Calculated properties

DFT-LDA predicts that SrIn2N2 (P63/mmc) (remark: doubtful: it includes the strain energy of another functional's geometry) has a formation energy of -0.73 eV/atom.
DFT (r2SCAN) gives Cs3TiOF5 (I4mm) a mean electron effective mass of 14.00 m_e.
Experimentally, Sr3Fe3NbSi2O14 (P321) has an ordered moment of 3.87 μB (for Fe, 1.8 K, neutron powder diffraction). hybrid DFT (HSE06) predicts that Sr3Fe3NbSi2O14 (P321) (remark: the magnetic order is undecided) has a largest atomic moment of 3.85 μB, a magnetisation of 0.19 T and a lead of parallel spins over the best other order of -19 meV per magnetic atom.
DFT (r2SCAN) predicts that Pd13Sb2 (P-1) has a formation energy of -0.24 eV/atom.